First-principles data

## Hf6FeSe2 [P-62m]
DFT (r2SCAN) results
volume: 18.6 Å³/atom

## Ta3Nb2Rh [P4/mmm, no. 123]
r2SCAN+SOC results
volume: 17.2 Å³/atom

## Ca4SnSb [P4/mmm]
DFT (r2SCAN) results
volume: 34.6 Å³/atom

## TaNb15 [Cmmm]
DFT (r2SCAN) results
volume: 18.0 Å³/atom

## Hf2Ru3Ir3 [Pmmm, no. 47]
DFT (r2SCAN) results
volume: 15.2 Å³/atom

## NdPt2SiGe [I4mm, no. 107], SL with (m, n) = (1, 1)
mBEEF results
remark: doubtful: the cell isn't fully relaxed
volume: 18.0 Å³/atom

## rock-salt lutetium bismuthide [Fm-3m, no. 225], [001] axis strained uniaxially by -1%
PET-OMAD-S (machine-learned potential) results
volume: 29.7 Å³/atom

## Ni3Sb2Te2 [Cm, no. 8]
DFT (r2SCAN) results
volume: 19.8 Å³/atom

## SbS2 [C2/m, no. 12]
HSE06+D3 results
volume: 26.0 Å³/atom

## Sr6Co3RuO12 [R32, no. 155]
r2SCAN+U results
volume: 12.8 Å³/atom

## CGe3Si8 [P3m1]
DFT (r2SCAN) results
volume: 19.1 Å³/atom

## CoRh2IrO8 [P2/m, no. 10]
r2SCAN+U results
volume: 10.0 Å³/atom

## calcium nitride (Ca3N2) [P-3m1, no. 164], ε_biax = +2.4% in the (10-10) plane
AM05 results
volume: 17.4 Å³/atom

## Pd2AuGa [Fmmm, no. 69]
DFT (r2SCAN) results
volume: 15.3 Å³/atom

## C4H5N3O5 [P-1, no. 2]
HSE06+D3(BJ) results
volume: 9.9 Å³/atom
experiment: volume = 9.84 Å³/atom (170 K, diffraction)

## LuAgSe2 [P-3m1, no. 164]
DFT (r2SCAN) results
volume: 23.2 Å³/atom

## TiNbGa2As2 [P4mm, no. 99]
DFT (PBEsol) results
volume: 16.5 Å³/atom

## Mo3InO9 [P6mm, no. 183]
PET-OMat-S (machine-learned potential) results
volume: 14.8 Å³/atom

## copper aluminate (CuAl2O4) [Fd-3m, no. 227]
DFT (r2SCAN) results
volume: 9.4 Å³/atom
experiment: volume = 9.33 Å³/atom (diffraction)

## In3AsS3 [Cm, no. 8]
MACE-MPA-0+D3(BJ) (machine-learned potential) results
volume: 27.4 Å³/atom

## RbLiReCl6 [P-31c, no. 163]
r2SCAN+rVV10 results
volume: 28.1 Å³/atom

## rubidium metaborate (RbBO2) [R-3c, no. 167]
DFT (r2SCAN) results
volume: 16.1 Å³/atom
experiment: volume = 16.12 Å³/atom (293 K, diffraction)

## Cs4Sr4P2BiAs [I4mm, no. 107]
DFT (PBEsol) results
volume: 40.7 Å³/atom

## InGa2AlSb4 [I-4]
hybrid DFT (HSE06) results
volume: 30.5 Å³/atom

## Cu2SnTe3 [Cmc21], -2% biaxial strain in the (001) plane
DFT (PBEsol) results
volume: 27.4 Å³/atom

## Mn4Co5 [I4/mmm]
DFT (r2SCAN) results
volume: 12.2 Å³/atom

## Ta8NbV5 [Pm, no. 6], [100] axis strained uniaxially by -1%
DFT (r2SCAN) results
volume: 16.4 Å³/atom

## In3Al4P7 [R3m], +1.2% uniaxial strain along [1-100]
PET-OMAD-S (machine-learned potential) results
volume: 22.6 Å³/atom

## germanium selenide (GeSe) [R3m, no. 160]
DFT (r2SCAN) results
volume: 23.8 Å³/atom
experiment: GeSe (Pnma): volume = 22.91 Å³/atom (diffraction)

## AgCdGaTe3 [Cm, no. 8]
r2SCAN+rVV10 results
volume: 31.7 Å³/atom

## W3Si4 [I4/mmm, no. 139]
r2SCAN+rVV10+SOC results
volume: 13.7 Å³/atom

## Ti4CoPd [P4/mmm, no. 123]
MACE-MPA-0 (machine-learned potential) results
volume: 15.2 Å³/atom